Calculated properties

| Compound | Symmetry | System | experimental value | Method | Remark | Result |
|---|---|---|---|---|---|---|
| CuInSiS4 | I-4 | - | - | r2SCAN+D4 | - | lowest q = 0 optical phonon frequency ν_opt (minus sign if imaginary) 85.39 cm^-1; mean high-frequency relative permittivity 6.239; direction-averaged n(0) 2.498 |
| trigonal lithium niobate | - | - | band gap = 3.76 eV (powder, diffuse reflectance) | PBEsol+DMFT | - | calculated electronic band gap 4.78 eV |
| Sr₂CaGa₂ | R3̄m, #166 | - | - | r²SCAN | - | interband ε2 at 0.5 eV 30; interband ε2 at 0.75 eV 21; interband ε2 at 1 eV 15; interband ε2 at 1.25 eV 24; interband ε2 at 1.5 eV 26; interband ε2 at 2 eV 14 |
| pyrochlore lanthanum stannate | - | T/K = 300 | - | r²SCAN | - | cubic-to-harmonic force ratio in percent at classical thermal displacements 14; % of heat-carrying phonon scattering from 4ph processes 5; off-diagonal contribution to lattice thermal conductivity in percent 6 |
| BaSnNb₂O₈ | C2/m, #12 | (110) surface, 10.0 Å thin film | - | r2SCAN+SOC | - | VBM depth below vacuum 6.84 eV |
| CoRhZrTe6 | Pm | - | - | r2SCAN+rVV10 | - | mass density 7.37 g/cc; formation energy ΔEcp relative to the most competing phases 25 meV/atom; cohesion energy 4.09 eV per atom; density of states at the Fermi level 0.29 per eV per atom |
| SrGa₂P₂ | P6₃/mmc, #194 | - | - | r²SCAN | - | rms displacement of Sr along c at 298 K 0.097 angstrom; u_rms,⊥c(Sr, 298 K) 0.085 angstrom; rms displacement of Ga along c at 298 K 0.084 angstrom; u_rms,⊥c(Ga, 298 K) 0.090 angstrom; rms displacement of P along c at 298 K 0.086 angstrom; u_rms,⊥c(P, 298 K) 0.080 angstrom |
| C₃₂H₃₆N₈O₂Tl₂ | P1̄, #2 | - | - | r2SCAN+rVV10 | - | electron effective mass at 15° from the c axis 6.3 m₀; effective mass of electrons at an angle of 10° to the normal of the (100) plane 8.3 m₀; me* at 7° from b 22 m₀ |
| GaAs₁₋ₓSbₓ (x = 0.5625)/In₀.₃₁₂₅Al₀.₆₈₇₅As₀.₅Sb₀.₅ heterostructure on InP(001) | - | - | - | HSE06 + SOC | - | ΔEc (In₀.₃₁₂₅Al₀.₆₈₇₅As₀.₅Sb₀.₅ relative to GaAs₀.₄₃₇₅Sb₀.₅₆₂₅) 0.477 eV; ΔEv (GaAs₀.₄₃₇₅Sb₀.₅₆₂₅ relative to In₀.₃₁₂₅Al₀.₆₈₇₅As₀.₅Sb₀.₅) 0.224 eV; calculated Eg(GaAs₀.₄₃₇₅Sb₀.₅₆₂₅) 0.693 eV; calculated Eg(In₀.₃₁₂₅Al₀.₆₈₇₅As₀.₅Sb₀.₅) 1.39 eV |
| CsAl3(Se2O5)3(SeO3)2 | P-62c | - | - | r²SCAN | - | modulus of the aluminum nuclear quadrupole coupling e²Qq/h 5.37 MHz; highest pure quadrupole resonance frequency of aluminum 1.61 MHz |
| Sb₃SeS | Cmcm, #63 | - | - | PET-OMAD-S (machine-learned potential) | doubtful: it includes the strain energy of another functional's geometry | formation energy per atom 0.08 eV per atom |
| In₃Ga₃Sn | P6₃/m, #176 | - | - | r²SCAN | - | orbital-resolved DOS at EF for In 5s (eV⁻¹ per In atom) 0.13; orbital-resolved DOS at EF for In 5p (eV⁻¹ per In atom) 0.25; orbital-resolved DOS at EF for Ga 4s (eV⁻¹ per Ga atom) 0.11; orbital-resolved DOS at EF for Ga 4p (eV⁻¹ per Ga atom) 0.34; orbital-resolved DOS at EF for Sn 5s (eV⁻¹ per Sn atom) 0.086; orbital-resolved DOS at EF for Sn 5p (eV⁻¹ per Sn atom) 0.39 |
| Ca₆Sb₂AsP | P2₁/c, #14 | carbon replacing arsenic | - | r2SCAN+rVV10 with HSE06 band edges | - | zero-phonon energy for electron capture at a centre of charge 0 0.89 eV; reorganization energy for electron capture by the q = 0 defect 0.34 eV; mean phonon energy ħω for electron capture at q = 0 25 meV; lower limit on the Huang–Rhys factor for electron capture by a center of charge 0 13.6; classical energy barrier to non-radiative electron capture by the defect in charge state 0 0.23 eV; luminescence peak if a centre of charge 0 captures an electron radiatively 0.56 eV |
| YAgGa₃ | I4mm, #107 | - | - | r²SCAN | - | unscreened Drude plasma frequency ħω_p 4.14 eV; smallest principal value of unscreened ħω_p 2.38 eV; lowest bulk plasmon energy 13.62 eV; plasmonic quality factor −ε1/ε2 at 633 nm 0.06; αs (opaque sample) 39 %; visible light transmittance of a 10 nm film 15 % |
| Fr₃YF₇ | Cm, #8 | - | - | r²SCAN | - | net spin moment 0.09 μB per atom |
| ThC | P63/mmc | (10-13) surface | - | r²SCAN | - | E_vac − EF 3.05 eV |
| HfFe₃B₂ | P6/mmm, #191 | - | - | r²SCAN | - | mean atomic volume 10.5 A^3/atom |
| La₂InSi₂ | Immm, #71 | - | - | HSE | - | density of electronic states g(E) within roughly 0.2 eV on either side of the Fermi level 0.460 states/eV per atom |
| ScNi₃Si₂ | P6/mmm, #191 | - | - | r²SCAN | metallic, and in good metals electrons carry most of the heat | ratio of bulk to shear moduli (K/G) 1.75; P-wave velocity VP 7.23 km s⁻¹; transverse wave speed cT 4.12 km s⁻¹; vm 4.58 km s⁻¹; Debye temperature θD 582 K; κL,min 1.6 W/(m·K) |
| amorphous Ge₀.₃₁Te₀.₀₆Se₀.₆₃ | - | - | - | r2SCAN+rVV10 | a learned potential made the glass; this method failed its lab check; its conductivities tend to be low | Allen-Feldman thermal conductivity at 100 K 0.124 W/(m·K); Allen-Feldman thermal conductivity at 150 K 0.133 W/(m·K); Allen-Feldman thermal conductivity at 200 K 0.137 W/(m·K); Allen-Feldman thermal conductivity at 250 K 0.139 W/(m·K); Allen-Feldman thermal conductivity at 400 K 0.142 W/(m·K); Allen-Feldman thermal conductivity at 500 K 0.143 W/(m·K) |
| Ti₄C₃Si | Pmm2, #25 | - | - | rev-vdW-DF2 | - | density of electronic states g(E) within roughly 0.2 eV on either side of the Fermi level 0.469 states/eV per atom |
| NiCuN | P4/nmm, #129 | at a pressure of 12 GPa | - | HSE | doubtful: it relaxed to a cell whose proportions differ from the given one's by over 8% | calculated electronic band gap 0.00 eV |
| FeAs2 | Pnnm | - | density = 7.4 g/cm³ (loellingite) | r²SCAN | - | mass density 7.59 g/cc; formation energy ΔEcp relative to the most competing phases -43 meV/atom; cohesion energy 3.60 eV per atom |
| BiInSe₂ | R3m, #160 | - | - | r²SCAN | - | Fröhlich polaron binding energy Ep (hole) 10 meV; Fröhlich polaron binding energy Ep (electron) 10 meV |